DFT results

Experiment gives unstrained Cu2ZnSnSe4 (I-4) a band gap of 1.0 eV.
Task: estimate the HSE result for kesterite CZTSe (No. 82) (-0.5% (100) biaxial strain).
Answer: theoretical direct band gap 0.903 eV, total energy per atom referenced to zero strain 0.307 meV per atom and average in-plane normal stress (+ tensile, − compressive) -0.361 GPa

Q: What does r2SCAN with HSE06 band edges give for H in an interstitial position in erbium pyrogermanate (Er2Ge2O7) (at the defect's most favorable μ limit)?
A: The defect formation energy at the valence band maximum (q = +1) is -2.44 eV and the defect formation energy at the valence band maximum (q = -1) is 6.05 eV.

Q: What does r²SCAN give for Au2Pd2Sn (No. 74)?
A: The density of states at the Fermi level is 0.42 per eV per atom.

Q: What does r²SCAN give for CaZnO2 (Pna21) (at 300 K)?
A: The ω at 50% κph accumulation is 77 cm^-1 and the ω at 90% κph accumulation is 187 cm^-1.

Q: What does r2SCAN+U give for MnO6PtSb (No. 15) (300 K)?
A: The κ_lat (a axis) is 15 W/m·K, the LTC along the b-axis is 15 W/m·K and the κL along c is 7.1 W/m·K.

Q: What does r2SCAN+rVV10 with HSE06 band edges give for HgCdO2 (11-1)/AlGaAs2 (100) [zincblende (110)]?
A: The band offset VBM(HgCdO2) − VBM(AlGaAs2) is -1.55 eV and the band offset CBM(HgCdO2) − CBM(AlGaAs2) is -1.45 eV.

Task: estimate the Boltzmann equation in r2SCAN result for In5Se5Br (Pmn21).
Answer: fractional contribution of intermode tunnelling to κph at T = 300 K from the phonon Boltzmann equation in r2SCAN 43.00 %, highest-to-lowest directional ratio of lattice thermal conductivity κl at 300 K obtained by solving the BTE with r2SCAN force constants 2.13, r2SCAN BTE phonon thermal conductivity κph in the direction of poorest heat conduction at 300 K 0.30 W/m·K, r2SCAN BTE mode-averaged phonon linewidth normalized by frequency at 300 K 7.40 %, direction-averaged lattice contribution to the thermal conductivity at 300 K from Boltzmann transport theory at the r2SCAN level 0.43 W/m·K and mean phonon thermal conductivity κph at 300 K and 20 nm grain size calculated with the r2SCAN functional 0.35 W/m·K

Measurements on K4Nb2S11 (Pca21) find a = 13.107, b = 7.471, c = 17.966 Å (293 K, diffraction, on the paper's own axes).
Task: estimate the r²SCAN result for K4Nb2S11 (No. 29).
Answer: lattice parameter a 13.283 Å, b 7.490 Å and c-axis lattice parameter 18.090 Å

Task: estimate the HSE result for Ga2O7Si2 (No. 14).
Answer: theoretical min. direct gap 5.86 eV

Q: What does r2SCAN+rVV10 give for MnSn2Te3 (No. 62)?
A: The number of 3d electrons per manganese atom in filled states is 5.4, the centre of gravity of the occupied Mn 3d states with respect to the top of the valence band is -3.62 eV, the number of 5s electrons per tin atom in filled states is 1.9, the centre of gravity of the occupied Sn 5s states with respect to the top of the valence band is -6.37 eV, the number of 5p electrons per tin atom in filled states is 2.0 and the number of 5s electrons per tellurium atom in filled states is 1.8.

Task: estimate the r2SCAN+rVV10 result for Se2Te (No. 3).
Answer: shear modulus 11.5 GPa, elastic modulus 29.3 GPa, Poisson ratio 0.27, density 5.41 g cm⁻³, bulk modulus B 16.4 GPa and universal elastic anisotropy index 5.8

Q: What does GGA-PBEsol give for FeGe2LaMn (No. 119)?
A: The cell volume per atom is 17 Å3/atom.